DFT results

cubic NiSiTe (F-43m) by DFT-r2SCAN -> formation energy from the elements 0.2 eV atom⁻¹
monoclinic LiBrCl2 (C2/m) by r2SCAN+rVV10 -> formation energy from the elements -1.1 eV atom⁻¹
LiGa (Fd-3m) by DFT-PBEsol -> formation energy from the elements -0.3 eV atom⁻¹ [expt.: formation enthalpy = -69 kJ/mol (by direct reaction calorimetry)]
hexagonal Nb3CsTe3 (P6_3/m) by r2SCAN+rVV10 -> formation energy from the elements -0.6 eV atom⁻¹
KBr (Pm-3m) by DFT-r2SCAN -> formation energy from the elements -1.9 eV atom⁻¹ [expt.: KBr (Fm-3m): formation enthalpy = -392.17 kJ/mol (298 K)]
hexagonal CuLi2P (P6_3/mmc) by r2SCAN+rVV10 -> formation energy from the elements -0.6 eV atom⁻¹
hexagonal Ti2ScO3 (P-62m) by DFT-r2SCAN -> formation energy from the elements -2.8 eV atom⁻¹
Pa2UBi (P4/mmm) by DFT-r2SCAN -> formation energy from the elements -0.1 eV atom⁻¹
triclinic Cs3S5 (P1) by r2SCAN+rVV10 -> formation energy from the elements -0.9 eV atom⁻¹
monoclinic NbBiO4 (Cc) by r2SCAN+rVV10 -> formation energy from the elements -2.3 eV atom⁻¹
monoclinic CdBiAgO4 (P2/m), spin polarization neglected by r2SCAN+rVV10 -> formation energy from the elements -0.8 eV atom⁻¹
ScYGaN3 (P3m1) by DFT-PBEsol -> formation energy from the elements -1.3 eV atom⁻¹
monoclinic IrSeBr (P2_1/m) by r2SCAN+D4 -> formation energy from the elements -0.3 eV atom⁻¹
beta-AgI by PW91 -> formation energy from the elements -0.4 eV atom⁻¹ [expt.: formation enthalpy = -14.91 kcal/mol (iodargyrite, 298 K)]
tetragonal Li2KRbO2 (P4/nmm) by DFT-r2SCAN -> formation energy from the elements -1.5 eV atom⁻¹
Ti5CuSb3 (P63/mcm) by DFT-r2SCAN -> formation energy from the elements -0.5 eV atom⁻¹
hexagonal Ga3Eu2Ge (P6/mmm) by DFT-r2SCAN -> formation energy from the elements -0.7 eV atom⁻¹
trigonal CoNi3NaO8 (P-3m1) by r2SCAN+rVV10 -> formation energy from the elements -1.2 eV atom⁻¹
Rb2SrCl4 (I4/mmm) by r2SCAN+D3 -> formation energy from the elements -2.5 eV atom⁻¹
cubic Si3B4O12 (I-43d) by DFT-r2SCAN -> formation energy from the elements -2.7 eV atom⁻¹
Ru2Ge3 (I4/mmm) by DFT-PBEsol -> formation energy from the elements -0.1 eV atom⁻¹
Tl3AlF6 (P-3m1) by DFT-PBE -> formation energy from the elements -2.5 eV atom⁻¹
hexagonal ScTi2N (P6_3/mmc) by DFT-PBEsol -> formation energy from the elements -1.0 eV atom⁻¹
monoclinic SnI2Cl6 (Cm) by rev-vdW-DF2 -> formation energy from the elements -0.7 eV atom⁻¹